formula, space group, system, method, remark, result, measured
Li2PbHgBr6, R3, -, HSE, -, theoretical VBM–CBM gap 2.98 eV, -
MgNiP2O7, P-1, -, r2SCAN+U, -, specific heat capacity at constant volume c_V (T = 298 K) 0.686 kJ/(kg K), -
YMg4Ir, Pmma, -, r²SCAN, -, reflectance at 450 nm 50 %; reflectance at 550 nm 56 %; reflectance at 633 nm 65 %; reflectance at 650 nm 67 %, -
ordered Mg0.25Zn0.75Se, P-43m, Sn replacing Se, "the study of a defect (r2SCAN, against HSE06's band edges)", -, "defect formation energy (DFE) with E_F at the center of the band gap, under defect-favoring growth conditions 2.56 eV", -
CuCd2GaSe4, I-42m, -, r²SCAN, -, net magnetization 0.00 μB/atom, -
Sc2TaNbO8, C2, "neutral O vacancy (site 2 of 4), 24-atom cell", HSE, -, theoretical max. energy gap near E_F 3.184 eV; theoretical HOMO-LUMO energy gap ΔE_HL 1.611 eV, -
Mg5Ni6In, Cmmm, -, r²SCAN, -, partial DOS of Ni 3d states at E_F per eV and Ni atom 0.37; partial DOS of In 5s states at E_F per eV and In atom 0.050; partial DOS of In 5p states at E_F per eV and In atom 0.40, -
VPS4, C2/m, -, r2SCAN+rVV10, has imaginary modes, min. phonon freq. (imag. as negative) -126 1/cm; high-frequency edge of the phonon DOS 598 1/cm; maximum ω_LO(Γ) 598 1/cm, -
La4ZrAs5, I4, -, r2SCAN+rVV10, -, average volume per atom 27.2 A^3/atom, -
PdTeICl, P-1, -, r2SCAN+rVV10, -, mean Bader effective charge Q_B of Pd -0.04 e; mean Bader effective charge Q_B of Te 0.68 e; mean Bader effective charge Q_B of I -0.14 e; mean Bader effective charge Q_B of Cl -0.51 e, -
W5Mo4, C2/m, -, GGA-PBEsol, -, lowest ω_opt(Γ) (< 0 if imaginary) 95.59 1/cm, -
phase III nitrate of potash, -, -, PBE0@PBE, -, "theoretical direct gap E_g,dir 5.968 eV", -
BaMo4O8(PO4)2, I-42m, -, r²SCAN, -, average volume per atom 13.7 A^3/atom, volume 13.55 Å³/atom (diffraction)
LiMgAs, P4/nmm, -, r2SCAN+rVV10, -, net magnetization 0.00 μB/atom, -
cobalt(II) antimonate (CoSb2O6), P-31m, -, r²SCAN, -, elastic constant C44 53.11 GPa; maximum local spin moment 2.738 μB; polycrystalline Poisson's ratio ν (Hill average) 0.309; longitudinal wave speed c_L in a polycrystal 6.055 km s⁻¹; transverse elastic wave velocity in the polycrystal 3.184 km s⁻¹; elastic-constant Debye temperature T_D 469.1 K, "CoSb2O6 (P42/mnm): ordered moment 3.3 μB (powder, for Co, neutron diffraction)"
ZnInGe3, Cm, -, HSE, -, average volume per atom 21.1 A^3/atom, -
magnesium gallium oxide (MgGa2O4), P4_122, holes, r2SCAN+SOC, -, thermoelectric power (TEP) at 900 K with doping of 1e+18 per cubic centimetre 867 μV K⁻¹; thermoelectric power (TEP) at 900 K with doping of 1e+19 per cubic centimetre 668 μV K⁻¹; thermoelectric power (TEP) at 900 K with doping of 1e+20 per cubic centimetre 470 μV K⁻¹; thermoelectric power (TEP) at 900 K with doping of 1e+21 per cubic centimetre 276 μV K⁻¹, -
B-ditantalum pentoxide, -, Er replacing Ta, r2SCAN with HSE06 band edges, further charges may be stable, "zero-phonon line energy E_ZPL for capture of an electron by the defect with charge -1 3.51 eV; structural relaxation energy after a defect of charge -1 captures an electron 1.32 eV; avg. phonon energy (e⁻ capture at q = -1) 52 meV; Huang–Rhys factor S (lower bound, electron capture, q = -1) 25.2; classical ΔE_b for nonradiative electron capture at charge -1 0.91 eV; luminescence peak if a centre of charge -1 captures an electron radiatively 2.19 eV", -
Y2NbIr3, P6_3/mmc, -, r²SCAN, -, yttrium 4d occupation number per atom 2.1; centre of gravity of the occupied Y 4d states with respect to the Fermi energy -2.68 eV; niobium 4d occupation number per atom 4.2; centre of gravity of the occupied Nb 4d states with respect to the Fermi energy -2.85 eV; iridium 5d occupation number per atom 7.9; centre of gravity of the occupied Ir 5d states with respect to the Fermi energy -3.11 eV, -
La3RhCu2In3, P-62m, -, r²SCAN, -, unscreened intraband plasma energy 3.35 eV; lowest bare plasma energy over all polarisations 3.27 eV; lowest plasmon energy 12.19 eV; percentage of solar radiation absorbed by an opaque slab 43 %; visible light transmittance of a 10 nm film 24 %; energy width ΔE of the hyperbolic window 0.00 eV, -
CsNaTiO3, Cmcm, "Na antisite on the Cs site, growth conditions most conducive to defect formation", r2SCAN with HSE06 band edges, -, formation energy at the VBM for charge state 0 0.49 eV, -
La2Pd2Ga, Immm, -, r²SCAN, -, energy width ΔE of the hyperbolic window 0.00 eV; interband ε_2 averaged over 800–2500 nm 34, -
Pd8Ge2Te, C2/m, -, r²SCAN, -, interband ε_2 at 0.5 eV 74; interband ε_2 at 0.75 eV 49; interband ε_2 at 1 eV 29; interband ε_2 at 1.25 eV 24; interband ε_2 at 1.5 eV 21; interband ε_2 at 2 eV 17, -
Sr5Cd3, I4/mcm, -, r²SCAN, -, net magnetization 0.00 μB/atom, -